Simulation summary

crystal; symmetry; theory; remark; result; experiment
BaB2O4; Pbcn; r2SCAN+rVV10; -; volume 13.8 Å³ per atom; BaB2O4 (R3c): volume 13.84 Å³/atom (123 K, diffraction)
Ge2O3(SO4); Pmn2_1, No. 31; r2SCAN+rVV10; -; "elastic constant (C44) 5.8 GPa; elastic constant (C55) 28.7 GPa; elastic constant (C66) 9.3 GPa"; -
Mg6ZnIn5; P2/m, No. 10; DFT-r2SCAN; -; "nearest neighbours (Mg–Zn) 3.04 Å; nearest neighbours (Mg–In) 3.07 Å"; -
GeIrTe; P2_1/c, No. 14; DFT-r2SCAN; -; "mean phonon frequency (Ge) 202 cm-1; mean phonon frequency (Ir) 146 cm-1; mean phonon frequency (Te) 154 cm-1"; -
YFeB; P4/nmm, No. 129; DFT (LDA); "doubtful; without LO-TO splitting"; top optical phonon 612 cm⁻¹; -
CsBC3BrF9; P2_13, No. 198; DFT-r2SCAN; -; "electron density of states mass 10 m_e; effective density of conduction states at 300 K 7.9e+20 per cm³; distance to the next conduction band 0.00 eV; hole density of states mass 49 m_e; effective density of valence states at 300 K 8.5e+21 per cm³; distance to the next valence band 0.00 eV"; -
ZrO2(110) [Fm-3m] with a Se(10-10) [P3_121] overlayer; -; r2SCAN+rVV10 with HSE06 band edges; -; "valence offset (film less substrate) 1.60 eV; conduction offset (film less substrate) -1.82 eV"; -
CH4O7P2Pu; P-1; r2SCAN+rVV10; -; "elastic constant (C24) 2.6 GPa; elastic constant (C25) -1.2 GPa; elastic constant (C26) -7.1 GPa; elastic constant (C34) -7.1 GPa; elastic constant (C35) -13.0 GPa; elastic constant (C36) -6.8 GPa"; -